r²SCAN+D3(BJ) gives Al$_{2}$BGaN$_{4}$ (space group I-4) (under an applied pressure of 8 GPa) a mean atomic volume of 9 Å³/atom. r²SCAN+rVV10 predicts that BiRuO5 (space group P1) has a mean atomic volume of 16 Å³/atom. DFT-LDA predicts that AgAlMg$_{2}$S$_{4}$ (space group I-42m) has a mean atomic volume of 21 Å³/atom. r²SCAN+U predicts that F$_{12}$RbTl$_{2}$V$_{3}$ (space group R-3m) has a mean atomic volume of 16 Å³/atom. MACE-MPA-0 (machine-learned potential) predicts that GeSi5 (space group Imm2) has a mean atomic volume of 21 Å³/atom. r²SCAN gives AuCoNi$_{2}$Sc$_{4}$ (space group R-3m) a mean atomic volume of 17 Å³/atom. r²SCAN gives BCo$_{4}$Pr (space group P6/mmm) a mean atomic volume of 13 Å³/atom. Measurements on BCo4Pr (P6/mmm) find a volume of 13.02 Å³/atom (diffraction). r²SCAN+rVV10 predicts that C$_{6}$H$_{8}$KN$_{5}$O$_{2}$ (space group C2/c) has a mean atomic volume of 11 Å³/atom. Measurements on it find a volume of 11.26 Å³/atom (298 K, diffraction).